Computed values

According to r²SCAN+rVV10, K₂ScPaTe₄ (space group P2/m) has a mean atomic volume of 33.8 A^3/atom.
At the r²SCAN level, Y8CoAg2 (space group C2/m) (-0.75% uniaxial strain along [001]) shows a mean atomic volume of 26.8 A^3/atom.
According to HISS, SrLaPt₄ (space group C2/m) has a mean atomic volume of 23.2 A^3/atom.
According to HSE, Hf₂Zr₂C₂SeS (space group P6̄m2) (superlattice with 3/3 periodicity) has a mean atomic volume of 15.5 A^3/atom.
According to HSEsol, HfV₂O₆ (space group Pbcn) has a mean atomic volume of 9.9 A^3/atom.
At the r²SCAN level, Y₃Pt₂AgIn₃ (space group P6̄2m) shows a mean atomic volume of 22.0 A^3/atom.
According to r²SCAN, Sc₃RhGaAl₂Si₂ (space group Amm2) has a mean atomic volume of 16.9 A^3/atom.
According to r²SCAN, AcZn₂PN₄ (space group I4̄2m) (+1.5% biaxial strain parallel to (100)) has a mean atomic volume of 12.7 A^3/atom.
At the r²SCAN level, Dy₃Co₁₁B₄ (space group P6/mmm) shows a mean atomic volume of 11.7 A^3/atom. As measured, it has a volume of 11.96 Å³/atom (diffraction).
At the r²SCAN+U level, Co₂O₃ (space group Pbcn) shows a mean atomic volume of 8.2 A^3/atom.
At the PET-MAD-S 1.6 (machine-learned potential) level, AlSb (space group P4₂/mnm) shows a mean atomic volume of 30.9 A^3/atom. As measured, AlSb (F-43m) has a volume of 28.86 Å³/atom (diffraction).
At the r²SCAN level, Ca2Pd3Au (space group R-3m) shows a mean atomic volume of 19.4 A^3/atom.
According to optB88-vdW, Ta₂WV (space group P4/mmm) has a mean atomic volume of 16.4 A^3/atom.
According to MACE-MPA-0 (machine-learned potential), MoMn2Al (space group Fm-3m) (-1.5% biaxial strain in the (001) plane) has a mean atomic volume of 12.7 A^3/atom.
At the GGA-PBEsol level, MnRh₅Cu₂ (space group I4/mmm) (+0.8% biaxial strain parallel to (100)) shows a mean atomic volume of 12.9 A^3/atom.
At the r²SCAN level, K₄PtO₄ (space group C2/m) shows a mean atomic volume of 18.7 A^3/atom.
According to GGA-PBEsol, V₃Ag₂ (space group I4/mmm) has a mean atomic volume of 14.5 A^3/atom.
According to HSEsol, SrNiSn₃ (space group Fmm2) has a mean atomic volume of 23.6 A^3/atom. Experiment gives SrNiSn3 (I4mm) a volume of 24.44 Å³/atom (diffraction).
At the PBE0 level, Pb₄Sn₂SeSTe₄ (space group C2) shows a mean atomic volume of 31.7 A^3/atom.
According to GGA-PBEsol, Na₂CuAs (space group Cmcm) (-2% uniaxial strain parallel to [001]) has a mean atomic volume of 20.3 A^3/atom.
At the r²SCAN level, Tl2Al3P3S3 (space group Pmm2) shows a mean atomic volume of 23.8 A^3/atom.
At the MACE-MPA-0 (machine-learned potential) level, Ca4BiSe2Cl (space group I4/mmm) shows a mean atomic volume of 28.6 A^3/atom.
At the r²SCANh level, YIn₂₄Al₇N₃₂ (space group P1) shows a mean atomic volume of 14.3 A^3/atom.
At the MACE-MPA-0 (machine-learned potential) level, Ca₃SeO₆ (space group R3̄) shows a mean atomic volume of 12.7 A^3/atom.
According to r²SCAN, Cd2PaNpO8 (space group Cmmm) has a mean atomic volume of 14.4 A^3/atom.
At the SevenNet-0 (machine-learned potential) level, MgO2 (space group Pa-3) shows a mean atomic volume of 9.8 A^3/atom.
According to r²SCAN+rVV10, C₈H₁₂N₂O₄S₂Zn (space group P2₁) has a mean atomic volume of 9.5 A^3/atom.
At the r²SCAN level, Al₂Si₂O₇ (space group C2/c) shows a mean atomic volume of 10.5 A^3/atom.
At the r²SCAN level, CrNiRh₂ (space group I4/mmm) shows a mean atomic volume of 12.8 A^3/atom.
At the r²SCAN level, YCu₂Ge₂ (space group I4/mmm) shows a mean atomic volume of 16.7 A^3/atom.
At the vdW-DF-cx level, YSH (space group P6₃/mmc) shows a mean atomic volume of 14.8 A^3/atom.
According to BEEF-vdW, YAu₃ (space group Pmmn) has a mean atomic volume of 20.9 A^3/atom.